Ag2GaSbS4 (space group Pmn2_1); r²SCAN; maximum phonon wavenumber 393 cm-1; highest zone-center longitudinal optical phonon frequency 385 cm-1; phonon band centre 169 cm-1; Debye characteristic temperature from the first moment of the phonon spectrum 325 K; maximum phonon gap width Δω_max 22 cm-1; phonon zero-point energy EZP 31.5 meV per atom
Cs2RbLuCl6 (space group Fm-3m); r2SCAN+rVV10; conduction-band density-of-states effective mass 0.42 m0; NC (300 K) 6.9e+18 cm⁻³; gap to the next-higher conduction band 0.24 eV; mh* 3.7 m0; valence band DOS mass 12 m0; Nv at 300 K 1e+21 cm⁻³
Cu2SiS3 (space group Cmc2_1), uniaxially strained by +1% along [100]; SevenNet-l3i5 (machine-learned potential); strain-induced change in total energy 0.445 meV per atom; uniaxial normal stress (compression negative) 0.803 GPa
Y3BiTe2 (space group Immm); HSE; calculated bandgap 0.00 eV
CaLa2PtO (space group P4/mmm); SevenNet-l3i5 (machine-learned potential); lowest optical phonon frequency at Γ (imaginary shown as negative) -33.63 cm-1
SnPtS3Te (space group P3m1); r2SCAN+rVV10; formation energy -0.35 eV per atom
ZnGaAlS2O2 (space group C2), +2% biaxial strain in the (001) plane, other dimensions held; r²SCAN; lowest optical phonon frequency at Γ (imaginary shown as negative) 101.7 cm-1
MoMn(110) surface (space group Cmme); r²SCAN; γ_surf 2.38 J m-2
MnOF (space group P41212); r2SCAN + SOC; spin magnetization 1.44 T
NaFe2(SO3)2(OH)·H2O (space group P-1); r2SCAN+U+rVV10; Fe 3d electron count per atom (filled states) 6.2; Fe 3d-band center vs. VBM (occupied states) -3.41 eV; H 1s electron count per atom (filled states) 0.3; H 1s-band center vs. VBM (occupied states) -8.66 eV; S 3p electron count per atom (filled states) 2.1; S 3p-band center vs. VBM (occupied states) -6.65 eV
In5C3N (space group P6_3mc); PET-MAD-S 1.6 (machine-learned potential); bulk modulus K 105 GPa
CuHg2GaSe4 (space group I-42m); HSE06 + SOC; average electron effective mass 0.06 m0
MgCdTeSe (space group R3m), holes; r2SCAN + SOC; maximum power factor per unit relaxation time (PF/τ) at 300 K 5.6 ×10¹⁰ W/(m K² s); maximum power factor per unit relaxation time (PF/τ) at 600 K 11 ×10¹⁰ W/(m K² s); maximum power factor per unit relaxation time (PF/τ) at 900 K 17 ×10¹⁰ W/(m K² s)
NaSrIrH6 (space group F-43m); r²SCAN; energy above the ground-state hull 0.0 meV per atom; crystal binding energy relative to isolated atoms 3.32 eV per atom; density 4.96 g/cm^3; formation energy with SOC -0.650 eV per atom
MgAgAs-type HoAuSn, electron carriers; r2SCAN + SOC (remark: The undoped crystal's own electrons and holes change the coefficient by 10 μV/K or more up to 10²⁰ per cm³ at 300 K, up to 10²⁰ at 600 K and up to 10²⁰ at 900 K, and the second set's often at heavier doping and lower temperature too. Those values hang on the overlap, and on giving electrons and holes the same relaxation time. r2SCAN can close a real gap. In the DFT code and without spin-orbit coupling, HSE06 gives these bands a gap of 0.21 eV); max. power factor/τ (Seebeck magnitude ≥ 100 μV/K, T = 300 K) 12 ×10¹⁰ W/(m K² s)
BaSc2Si3O10 (space group P2_1/m), barium vacancy; r2SCAN with HSE06 band edges (remark: further charges may be stable); zero-phonon line energy E_ZPL for capture of an electron by the defect with charge -1 4.85 eV; relaxation energy for electron capture in charge state -1 1.37 eV; avg. phonon energy (e⁻ capture at q = -1) 74 meV; lower-bound estimate of the Huang–Rhys parameter S for electron trapping in charge state -1 18.6; classical barrier for electron capture by multiphonon emission at a center of charge -1 2.20 eV; peak photon energy emitted if electron capture by the -1 charge state is radiative 3.47 eV
Pm-3m Ca3BiN(110)/Fd-3m C(110) interface; r2SCAN+rVV10; minimum atom–atom distance between film and substrate 2.59 Å
Ru2P/3C-SiC(100) stack; r²SCAN; interfacial energy per unit area (γ_int) 1.18 J m-2
TiWPtAl5 (space group Pmm2); GGA-PBEsol; atomic volume 15.0 Å³ per atom
amorphous As38Se62; r2SCAN+rVV10 (remark: a learned potential made the glass); vibrational specific heat (harmonic, T = 100 K) 0.226 J/g·K; vibrational specific heat (harmonic, T = 150 K) 0.269 J/g·K; vibrational specific heat (harmonic, T = 200 K) 0.289 J/g·K; vibrational specific heat (harmonic, T = 250 K) 0.300 J/g·K; vibrational specific heat (harmonic, T = 300 K) 0.306 J/g·K; vibrational specific heat (harmonic, T = 400 K) 0.313 J/g·K
Hf2Cu7 (space group C2/m); r²SCAN; interband imaginary permittivity ε″ at 3 eV 13; interband imaginary permittivity ε″ at 5 eV 6.9
Y4Pd12Zn (space group Im-3m); r²SCAN; mean Bader effective charge QB of Y 1.77 e; mean Bader effective charge QB of Pd -0.62 e; mean Bader effective charge QB of Zn 0.32 e
silica (space group I-42d), T/K = 300; r²SCAN; 100 × F_cubic/F_harmonic at classical thermal displacements 12
In8P4As3Sb (space group P3m1); r2SCAN+rVV10; atomic volume 27.6 Å³ per atom
HfZrTaSe6 (space group P3m1); OFR2; density of electronic states g(E) within roughly 0.4 eV on either side of the Fermi level 0.285 states/eV per atom
V6WPd (space group I4/mmm); mBEEF; density of electronic states g(E) within roughly 0.2 eV on either side of the Fermi level 0.807 states/eV per atom
Rb4Nb2OS10 (space group Pca21); r2SCAN+rVV10; ratio of bulk to shear moduli (K/G) 2.18; longitudinal wave velocity 3.22 km/s; shear wave velocity 1.72 km/s; average speed of sound 1.92 km/s; Debye temperature TD 192 K; minimum lattice thermal conductivity 0.42 W/m-K
Na3Cu(AsO4)(CO3) (space group P2_1/m); r2SCAN+U; energy above the ground-state hull 0.0 meV per atom; density 3.52 g/cm^3
molysite (FeCl3) (space group R-3), (0001) surface, ending in 3 Cl over 2 Fe; r2SCAN+U+rVV10; γ_surf 0.11 J m-2
LiEuCu2F8 (space group I422); r2SCAN+U; shortest Cu–F distance 1.90 Å; shortest Li–F distance 2.30 Å; shortest Eu–F distance 2.31 Å
RaIn4Se7 (space group Pc); r²SCAN; modulus of elasticity in shear 10 GPa; Young's modulus of elasticity 27 GPa
rutile germania (space group P4_2/mnm); r2SCAN+rVV10; atomic volume 9.2 Å³ per atom [lab value: volume 9.26 Å³/atom (diffraction)]